Calculated properties

monoclinic TiLi2O3 / r2SCAN / volume 8.8 Å³/atom [measured: volume = 8.86 Å³/atom (diffraction)]
Mg2SnS4 (magnesium tin sulfide) (space group Cmmm) / r2SCAN / magnetic moment 0.00 μB/atom
GaSb (gallium antimonide), at 1 GPa / PBEsol / Poisson's ratio (Hill average) 0.261 / longitudinal speed of sound in a polycrystal 4.178 km/s / transverse speed of sound in a polycrystal 2.376 km/s / elastic Debye temperature 259.1 K [measured: GaSb (F-43m) at ambient pressure: Poisson's ratio = 0.248 (isotropic average of measured elastic constants), longitudinal speed of sound = 4.26 km/s (298 K), transverse speed of sound = 2.52 km/s, Debye temperature = 265 K (bulk value)]
zinc-blende CdS (space group F-43m), at 1 GPa / PBE0 / calculated smallest direct gap 2.918 eV [measured: CdS (sphalerite, F-43m) at ambient pressure: band gap = 2.42 eV (298 K)]
HfTa3Al2C2 (space group P3m1) / LDA / volume 14.3 Å³/atom
BaLu2O4 (barium lutetium oxide) (space group Pnma) / r2SCAN / formation energy -3.58 eV/atom
NaTiS2 (sodium titanium sulfide) (space group R-3m) / PET-OMAD-S (machine-learned potential) / bulk modulus 64 GPa
BiIBr2 (space group C2/m) / r²SCAN+D4 (remark: or more) / hole mass in the heaviest direction 50 mₑ
TaSiTe (space group P4/nmm) / r²SCAN+rVV10 / formation energy -0.43 eV/atom
Mg2(terephthalate)(terephthalate)(dabco) / PBE-D4 / binding of CF4 19.8 kJ/mol / binding of CHF3 30.1 kJ/mol / largest sphere that fits 9.19 Å / largest sphere that passes 7.5 Å
ZnTe (zinc telluride) / PBE / calculated smallest direct gap 1.020 eV [measured: band gap = 2.26 eV]
intermetallic K3TiPt4 (space group I-43m) / r2SCAN / density 7.58 g/cm³ / cohesive energy 3.58 eV/atom / states at Fermi level 0.95 per eV per atom
Li25Lu6Ir5 (space group Pmm2) / r2SCAN / density 5.09 g/cm³ / energy above competing phases 40 meV/atom / cohesive energy 3.07 eV/atom / states at Fermi level 0.42 per eV per atom
intermetallic TiIr3 (space group I4/mmm) / r2SCAN / elastic Debye temperature 436.4 K
Fe3GaSe6 (iron gallium selenide) (space group P6_3) / r2SCAN / density 4.77 g/cm³ / cohesive energy 3.54 eV/atom
YLuV2O8 (yttrium lutetium vanadium oxide) (space group I-4m2) / LDA / electron effective mass 1.02 m_e